DFT-HSE06 gives gamma-tungsten(VI) oxide an E_f of -2.12 eV per atom. As measured, it has a formation enthalpy of -200.9 kcal/mol (298 K).

DFT-HSE06 gives Sn2Sb2Te5 in Cm an E_f of -0.15 eV per atom.

r2SCAN+rVV10 gives Cs3RbTe2 in P-4m2 an E_f of -1.22 eV per atom.

DFT-HSE06 predicts that FeSi-type PdGa has an E_f of -0.81 eV per atom. Measurements on it find a formation enthalpy of -143 kJ/mol (by high-temperature direct synthesis calorimetry).

r2SCAN-L gives BaNbNiAs2 in I-4m2 (remark: doubtful: it includes the strain energy of another functional's geometry) an E_f of -0.79 eV per atom.

DFT-r2SCAN gives monoclinic double perovskite barium neodymium niobate in C2/m an E_f of -3.29 eV per atom.

DFT-r2SCAN gives BaMg4AgIn2 in R-3m an E_f of -0.22 eV per atom.

DFT-PBEsol predicts that CaSn2S3 in P-3m1 has an E_f of -1.02 eV per atom.

r2SCAN+U gives V3Si2O7 in C2/m an E_f of -2.44 eV per atom.

DFT-r2SCAN predicts that ZnTeO4 in F-43m has an E_f of -0.96 eV per atom.

DFT-PBEsol predicts that V2CSn MAX phase in P63/mmc has an E_f of -0.44 eV per atom.

WC gives CuSnZn2O4 in Pmm2 (remark: doubtful: it includes the strain energy of another functional's geometry) an E_f of -1.03 eV per atom.